DFT results

When Cu<sub>2</sub>(SeO<sub>3</sub>)<sub>2</sub>·H<sub>2</sub>O (space group P2<sub>1</sub>/c) is calculated with DFT-r2SCAN, the bulk over shear modulus is 1.90, the longitudinal sound speed is 4.25 km/s, the transverse sound speed is 2.36 km/s, the mean sound speed is 2.63 km/s, the Debye temperature is 343 K and the minimum lattice thermal conductivity is 0.96 W/(m K).
When BaSrNiGe (space group R3m) is calculated with r2SCAN+rVV10 (remark: metallic, and in good metals electrons carry most of the heat), the bulk over shear modulus is 2.76, the longitudinal sound speed is 2.68 km/s, the transverse sound speed is 1.33 km/s, the mean sound speed is 1.49 km/s, the Debye temperature is 138 K and the minimum lattice thermal conductivity is 0.29 W/(m K).
We ran DFT-r2SCAN on Sc<sub>2</sub>Pt<sub>2</sub>InGa<sub>3</sub> (space group Cm) (remark: metallic, and in good metals electrons carry most of the heat) and found that its bulk over shear modulus is 2.36, its longitudinal sound speed is 4.52 km/s, its transverse sound speed is 2.35 km/s, its mean sound speed is 2.63 km/s, its Debye temperature is 300 K and its minimum lattice thermal conductivity is 0.75 W/(m K).
When Ni<sub>2</sub>IrCu<sub>2</sub>Zn<sub>2</sub> (space group C2/m) is calculated with DFT-r2SCAN (remark: metallic, and in good metals electrons carry most of the heat), the bulk over shear modulus is 2.90, the longitudinal sound speed is 4.92 km/s, the transverse sound speed is 2.39 km/s, the mean sound speed is 2.69 km/s, the Debye temperature is 349 K and the minimum lattice thermal conductivity is 1.0 W/(m K).
We ran DFT-r2SCAN on Sc<sub>5</sub>NbN<sub>6</sub> (space group C2/m) (remark: metallic, and in good metals electrons carry most of the heat) and found that its bulk over shear modulus is 1.30, its longitudinal sound speed is 9.71 km/s, its transverse sound speed is 5.98 km/s, its mean sound speed is 6.60 km/s, its Debye temperature is 880 K and its minimum lattice thermal conductivity is 2.4 W/(m K).
We ran r2SCAN+rVV10 on Ba<sub>6</sub>As<sub>3</sub>O<sub>2</sub> (space group I4/mmm) (remark: metallic, and in good metals electrons carry most of the heat) and found that its bulk over shear modulus is 2.51, its longitudinal sound speed is 3.53 km/s, its transverse sound speed is 1.80 km/s, its mean sound speed is 2.02 km/s, its Debye temperature is 189 K and its minimum lattice thermal conductivity is 0.39 W/(m K).
We ran DFT-r2SCAN on Sr<sub>3</sub>LaPt<sub>8</sub> (space group R3m) (remark: metallic, and in good metals electrons carry most of the heat) and found that its bulk over shear modulus is 2.51, its longitudinal sound speed is 3.90 km/s, its transverse sound speed is 1.99 km/s, its mean sound speed is 2.23 km/s, its Debye temperature is 245 K and its minimum lattice thermal conductivity is 0.60 W/(m K).
When Fe<sub>3</sub>W(PO<sub>4</sub>)<sub>6</sub> (space group R3) is calculated with r2SCAN+U (remark: metallic, and in good metals electrons carry most of the heat), the bulk over shear modulus is 1.17, the longitudinal sound speed is 5.24 km/s, the transverse sound speed is 3.31 km/s, the mean sound speed is 3.64 km/s, the Debye temperature is 457 K and the minimum lattice thermal conductivity is 1.2 W/(m K).
We ran DFT-r2SCAN on DyAsSe (space group Pnma) (remark: metallic, and in good metals electrons carry most of the heat) and found that its bulk over shear modulus is 1.50, its longitudinal sound speed is 4.42 km/s, its transverse sound speed is 2.63 km/s, its mean sound speed is 2.91 km/s, its Debye temperature is 308 K and its minimum lattice thermal conductivity is 0.68 W/(m K).
When ZrNbO<sub>4</sub>F (space group P222<sub>1</sub>) is calculated with DFT-r2SCAN, the bulk over shear modulus is 2.24, the longitudinal sound speed is 7.15 km/s, the transverse sound speed is 3.79 km/s, the mean sound speed is 4.23 km/s, the Debye temperature is 531 K and the minimum lattice thermal conductivity is 1.5 W/(m K).
When half-Heusler ZrCoBi is calculated with DFT-r2SCAN, the bulk over shear modulus is 1.86, the longitudinal sound speed is 4.71 km/s, the transverse sound speed is 2.64 km/s, the mean sound speed is 2.93 km/s, the Debye temperature is 323 K and the minimum lattice thermal conductivity is 0.76 W/(m K). In experiments on ZrCoBi (F-43m), the longitudinal speed of sound is 4.613 km/s (polycrystal, 295 K, ultrasonic speeds of sound), the transverse speed of sound is 2.558 km/s (polycrystal, 295 K, ultrasonic speeds of sound), the mean speed of sound is 2.8 km/s (polycrystal) and the Debye temperature is 314 K (polycrystal, 295 K, from elastic constants, ultrasonic speeds of sound).